{"formula": "rhombohedral CsK2Au3As2 (cesium potassium gold arsenide)", "sg": "R-3m", "xc": "r2SCAN+rVV10", "enthalpy of formation [eV atom⁻¹]": -0.6}
{"formula": "orthorhombic ordered CuHf0.5Zr0.5Se2", "sg": "Fmm2", "xc": "r2SCAN meta-GGA", "enthalpy of formation [eV atom⁻¹]": -0.7}
{"formula": "hexagonal LiAlC (lithium aluminum carbide)", "sg": "P63mc", "xc": "r2SCAN meta-GGA", "enthalpy of formation [eV atom⁻¹]": -0.1}
{"formula": "Ti3Ta2NbC6", "sg": "P2/m", "xc": "r2SCAN meta-GGA", "average distance from Ta to its 6 nearest neighbors [angstrom]": 2.209, "average distance from Nb to its 6 nearest neighbors [angstrom]": 2.224}
{"formula": "orthorhombic CsTlWO4 (cesium thallium tungsten oxide)", "sg": "Pnma", "xc": "HSEsol", "calculated Eg [eV]": 5.0}
{"formula": "cubic Ti-Mo-Ga compound Ti2MoGa", "sg": "Fm-3m", "xc": "r2SCANh", "V/N [Å³/atom]": 15}
{"formula": "orthorhombic YbAs2O4Cl", "sg": "Pnc2", "xc": "DFT (PBEsol)", "PBEsol energy gap between non-f states at the valency found in the Hubbard-I limit [eV]": 3.1}
{"formula": "monoclinic Ca2MgNi3N3 (calcium magnesium nickel nitride)", "sg": "C2/c", "xc": "a learned potential, Reuss's bound at 300 K, on a structure that the potential relaxed and DFT didn't", "bulk modulus in the Reuss approximation at 300 K computed with a machine-learned force field [GPa]": 98.9}
{"formula": "monoclinic Mg-Bi compound Mg3Bi2", "sg": "C2/m", "xc": "DFT (PBEsol)", "G_Hill [GPa]": 15.60, "Young's modulus (Voigt–Reuss–Hill average) [GPa]": 41.41, "frequency of the highest optical mode at Γ in the computed cell [cm-1]": 266.7, "Poisson's ratio (Voigt–Reuss–Hill average)": 0.327, "longitudinal acoustic velocity (polycrystalline average) [km s⁻¹]": 3.204, "transverse wave speed cT in a polycrystalline solid [km s⁻¹]": 1.623, "lab value": "Mg3Bi2 (P-3m1): shear modulus = 13.4 GPa (resonant ultrasound spectroscopy), Young's modulus = 36 GPa (by resonant ultrasound spectroscopy), longitudinal speed of sound = 3.12 km/s (polycrystal, resonant ultrasound spectroscopy), transverse speed of sound = 1.52 km/s"}
{"formula": "triclinic W9O25Cl4", "sg": "P-1", "xc": "r2SCAN meta-GGA", "mass density [g/cc]": 4.37, "atomization energy per atom [eV atom⁻¹]": 6.03}
{"formula": "HfTiCN", "sg": "P3m1", "case": "on the lattice of HfMoCN", "xc": "DFT (PBEsol)", "calculated Eg [eV]": 0.0}
{"formula": "orthorhombic WRb2N2F2", "sg": "Fmm2", "xc": "HSE06 hybrid DFT", "calculated minimum vertical gap between the valence and conduction bands [eV]": 3.13, "calculated band gap including spin-orbit coupling [eV]": 1.30}
{"formula": "BaGeN2", "sg": "I-42d", "xc": "r2SCAN meta-GGA", "magnetic moment [μB per atom]": 0.0}
{"formula": "rhombohedral CaSn2As2 (calcium tin arsenide)", "sg": "R-3m", "xc": "r2SCAN+rVV10", "V/N [Å³/atom]": 26}
{"formula": "CuRhS4", "sg": "P21/c", "xc": "r2SCAN meta-GGA", "mass density [g/cc]": 5.14, "signed distance to the hull of all other phases (positive above) [meV per atom]": 8, "atomization energy per atom [eV atom⁻¹]": 3.92, "DOS at the Fermi level [per eV per atom]": 0.31}
{"formula": "triclinic K2Hg5Se6 (potassium mercury selenide)", "sg": "P1", "xc": "r2SCAN+rVV10, averaged at 300 K", "average hole effective mass [m_e]": 2.17}
{"formula": "CrB-type NbB", "case": "-1% uniaxial strain along [010]", "xc": "DFT (PBEsol)", "lattice parameter a [angstrom]": 3.285, "b [angstrom]": 8.603, "c-axis length [angstrom]": 3.157, "mass density [g/cc]": 7.722, "average nearest-neighbor distance [angstrom]": 2.138, "distance from boron to the closest atom in its first coordination shell [angstrom]": 1.879, "lab value": "NbB (Cmcm): a = 3.298, b = 8.724, c = 3.166 Å (diffraction, on the paper's own axes); unstrained NbB (orthorhombic, Cmcm): density = 7.6 g/cm³ (theoretical density)"}
{"formula": "antifluorite OsK2Br6", "case": "+1% uniaxial strain along [001]", "xc": "RPBE", "calculated Eg [eV]": 0.0}
{"formula": "hexagonal AlSe (aluminum selenide)", "sg": "P63/mmc", "case": "no spin", "xc": "r2SCAN+rVV10", "mass density [g/cc]": 3.51, "atomization energy per atom [eV atom⁻¹]": 4.04}
{"formula": "cubic Cs-Au compound CsAu", "sg": "Pm-3m", "case": "at 3 GPa", "xc": "PBE0", "calculated Eg [eV]": 1.5, "lab value": "CsAu (CsCl type, Pm-3m) at ambient pressure: optical gap = 2.6 eV (298 K)"}
{"formula": "Be-doped BP (10^18 cm⁻³) grown at 1100 °C with an anion share of 0.2", "xc": "r2SCAN", "log10 of the free hole concentration p in cm⁻³": 17.82, "acceptor ionisation energy [eV]": 0.0727, "supersaturation Δμ [eV]": -0.612}
{"formula": "monoclinic HgLiB3O6", "sg": "P21/c", "xc": "HSE06 hybrid DFT", "calculated minimum vertical gap between the valence and conduction bands [eV]": 5.44, "calculated band gap including spin-orbit coupling [eV]": 5.33, "mass density [g/cc]": 4.34, "signed distance to the hull of all other phases (positive above) [meV per atom]": 36}
{"formula": "trigonal RbAgCrO4 (rubidium silver chromium oxide)", "sg": "P31c", "xc": "r2SCAN meta-GGA", "V/N [Å³/atom]": 18}
{"formula": "tetragonal LiYSb2 (lithium yttrium antimonide)", "sg": "P4/nmm", "xc": "r2SCAN meta-GGA", "magnetic moment [μB per atom]": 0.0}
{"formula": "hexagonal Os", "sg": "P63/mmc", "xc": "MACE-MPA-0 (machine-learned potential)", "B0 [GPa]": 432, "lab value": "bulk modulus = 380 GPa (hcp, 298 K, annealed)"}
{"formula": "monoclinic TlIn5S8 (thallium indium sulfide)", "sg": "Cm", "xc": "r2SCAN meta-GGA", "magnetic moment [μB per atom]": 0.0}
{"formula": "MgZnO2", "sg": "R-3m", "case": "+0.75% biaxial strain in the (11-20) plane", "xc": "DFT (PBEsol)", "strain energy [meV per atom]": 1.006, "mean in-plane stress σ∥ (positive = tensile) [GPa]": 2.522}
{"formula": "trigonal BaPt3H2 (barium platinum hydride)", "sg": "P-3m1", "xc": "a learned potential, on a structure that the potential relaxed and DFT didn't", "volume after relaxation with a machine-learning interatomic potential instead of DFT [Å³/atom]": 17.00, "formation energy from a machine-learning potential on its own relaxed structure without DFT relaxation [eV atom⁻¹]": -0.313, "energy relative to competing phases from a machine-learning potential, on a geometry optimized with the potential but not with DFT [meV per atom]": 200}
{"formula": "orthorhombic CsZnScTe3 (cesium zinc scandium telluride)", "sg": "Cmcm", "xc": "HSE06 hybrid DFT", "calculated Eg [eV]": 1.8}
{"formula": "hexagonal CsZr2Te3 (cesium zirconium telluride)", "sg": "P-6m2", "xc": "DFT (PBEsol)", "V/N [Å³/atom]": 29}
{"formula": "hexagonal HfMoN2 (hafnium molybdenum nitride)", "sg": "P-6m2", "xc": "DFT (PBE)", "enthalpy of formation [eV atom⁻¹]": -0.8}
{"formula": "hexagonal Fe3Mn3Si2P", "sg": "P-62m", "xc": "r2SCAN meta-GGA", "mass density [g/cc]": 6.58, "signed distance to the hull of all other phases (positive above) [meV per atom]": -19, "atomization energy per atom [eV atom⁻¹]": 4.48, "DOS at the Fermi level [per eV per atom]": 0.42}